Calculated properties

In (space group I4/mmm)
functional: DFT (PBE)
density of states within about 0.2 eV of the Fermi level: 0.442 states/eV per atom
mean Fermi velocity: 15.19 10⁵ m/s
Drude plasma energy (mean over directions): 10.78 eV
Drude plasma energy (in the basal plane): 10.96 eV
Drude plasma energy (along c): 10.39 eV
resistivity times mean free path, ρλ (mean over directions): 6.906 10⁻¹⁶ Ω m²
observed: plasma energy 10.9 eV (unrestricted Drude plus two-Lorentz fit)

LaThPd2P2 (space group P-3m1)
functional: DFT (r2SCAN)
calculated band gap: 0.00 eV

K$_3$Cu$_3$As$_2$ (space group No. 166)
functional: r²SCAN+rVV10
bulk modulus: 30 GPa

Ni$_2$Zn$_2$Ge (space group No. 139)
functional: DFT (r2SCAN)
volume: 12.3 Å³ per atom

MoSTe (space group No. 216)
functional: DFT (PBEsol)
remark: without LO-TO splitting
highest zone-center phonon frequency: 429 cm⁻¹

Ir$_3$Al$_3$Ge$_4$ (space group No. 229)
functional: DFT (PBE)
net magnetic moment: 0.00 μB per atom

3C-SiC (space group No. 216), -1.2% biaxial strain in the (001) plane
functional: GFN1-xTB (tight binding)
volume: 11.1 Å³ per atom
observed: unstrained SiC (F-43m): volume 10.35 Å³/atom (diffraction)

LuSBr (space group Pmmn)
functional: an optimally tuned hybrid with spin-orbit coupling
calculated band gap: 4.65 eV

Pb$_3$O$_4$ (space group No. 55)
functional: DFT (r2SCAN)
density: 9.55 g/cm³
energy above competing phases: 35 meV/atom
cohesive energy: 3.96 eV/atom
observed: Pb3O4 (minium, P42/mbc): density 9.1 g/cm³ (given as specific gravity); Pb3O4 (tetragonal, P42/mbc): cohesive energy 3.3927 eV per atom (0 K)

KAg$_2$VS$_4$ (space group No. 121)
functional: r²SCAN+rVV10
volume: 22.8 Å³ per atom

Li$_3$TaS$_4$ (space group No. 121)
functional: r²SCAN+rVV10
volume: 21.3 Å³ per atom

FeRuIr (space group No. 38)
functional: DFT (r2SCAN)
density: 14.51 g/cm³
energy above competing phases: 118 meV/atom
cohesive energy: 6.04 eV/atom
states at Fermi level: 0.67 per eV per atom

RbLi2I3 (space group P-4m2)
functional: hybrid DFT (HSE06)
calculated least direct gap: 5.03 eV

Sr$_2$Ca$_3$Ga$_5$Si$_5$ (space group No. 187)
functional: r²SCAN+rVV10
highest plasma frequency of any direction: 3.87 eV
difference between the highest and the lowest plasma frequency: 1.51 eV

KLaBe$_4$N$_4$ (space group No. 125)
functional: r²SCAN+rVV10
volume: 12.4 Å³ per atom

cotunnite-type MnF2 (space group Pnma)
functional: DFT (HSE06)
band gap of the HSE06 run from which G0W0 starts: 5.38 eV

VOCl (space group Pmmn), sheet, 1 layer
functional: DFT-LDA
cleavage energy: 0.19 J/m²

rock-salt PbTe (space group Fm-3m), at 2 GPa
functional: DFT (PBEsol)
lattice constant a: 6.356 Å
density: 8.661 g/cm³
mean distance to the nearest neighbour: 3.178 Å
shortest distance from Pb to its first shell of neighbours: 3.178 Å
longest distance from Pb to its first shell of neighbours: 3.178 Å
change in volume: -3.978 %
observed: PbTe (altaite, Fm-3m) at ambient pressure: density 8.16 g/cm³ (293 K); PbTe (cubic, Fm-3m) at ambient pressure: a = 6.443 Å

ThReO$_4$(PO$_4$) (space group No. 119)
functional: DFT (r2SCAN)
density: 5.36 g/cm³
energy above competing phases: 53 meV/atom
cohesive energy: 6.16 eV/atom

K$_2$SnGeSb$_2$ (space group No. 160)
functional: r²SCAN+rVV10
calculated band gap: 0.41 eV

Pa$_3$Al(112) surface (space group No. 139)
functional: r²SCAN+rVV10
work function: 3.69 eV

RuO2 (space group P42/mnm), -1.5% biaxial strain in the (001) plane
functional: PET-MAD-S 1.6 (machine-learned potential)
volume: 10.2 Å³ per atom
observed: unstrained RuO2 (P42/mnm): volume 10.46 Å³/atom (diffraction)

Ni3O4 (space group Fd-3m)
functional: DFT (r2SCAN)
largest atomic moment: 1.70 μB
magnetisation: 0.00 T
size of the spin polarisation at Fermi level: 100 %
lead of parallel spins over the best other order: -278.9 meV per magnetic atom

KBaP (space group No. 216)
functional: r²SCAN+rVV10
net magnetic moment: 0.00 μB per atom

ZrTi$_2$S$_6$ (space group No. 12)
functional: derived from perturbation theory for the dielectric response (r²SCAN)
largest principal refractive index: 3.88
largest principal Born charge of Zr: 8.55 e

Na$_5$H(OH)$_4$ (space group No. 8)
functional: DFT (r2SCAN)
bulk modulus: 34 GPa

AlInO$_3$ (space group No. 161), -1.5% uniaxial strain along [11-20]
functional: DFT-LDA
calculated smallest direct gap: 2.618 eV

C$_5$H$_{10}$PN (space group No. 1)
functional: r²SCAN+D4
density: 1.07 g/cm³
energy above competing phases: 162 meV/atom

Cu2Ni3SnS6 (space group P1)
functional: DFT (r2SCAN)
largest atomic moment: 1.15 μB
magnetisation: 0.00 T

NiPdS$_2$ (space group No. 47)
functional: DFT (PBE)
formation energy: -0.37 eV per atom

LiAgGe (space group No. 194)
functional: DFT (r2SCAN)
density of states within about 0.2 eV of the Fermi level: 0.296 states/eV per atom
shear modulus (Hill average): 20.97 GPa
Young's modulus (Hill average): 56.76 GPa
Drude plasma energy (mean over directions): 6.508 eV
Drude plasma energy (in the basal plane): 5.865 eV
Drude plasma energy (along c): 7.633 eV

ZrIrCuSn (space group No. 216)
functional: r²SCANh
calculated least direct gap: 1.56 eV
density: 11.51 g/cm³